Ruddlesden–Popper Ba3Zr2O7
functional: the RPA on formation and cohesion (on r2SCAN's orbitals)
remark: from hcp Zr
E_f (RPA): -3.48 eV atom⁻¹

CoNiGa2 (P4/mmm)
functional: the RPA on formation and cohesion (on r2SCAN's orbitals)
remark: from ferromagnetic hcp Co
E_f (RPA): -0.301 eV atom⁻¹

cubic Laves phase ZrMo2
functional: the RPA on formation and cohesion (on r2SCAN's orbitals)
remark: from hcp Zr
E_f (RPA): -0.127 eV atom⁻¹
observed: formation enthalpy = -17.4 kJ/mol (powder, high-temperature direct synthesis calorimetry)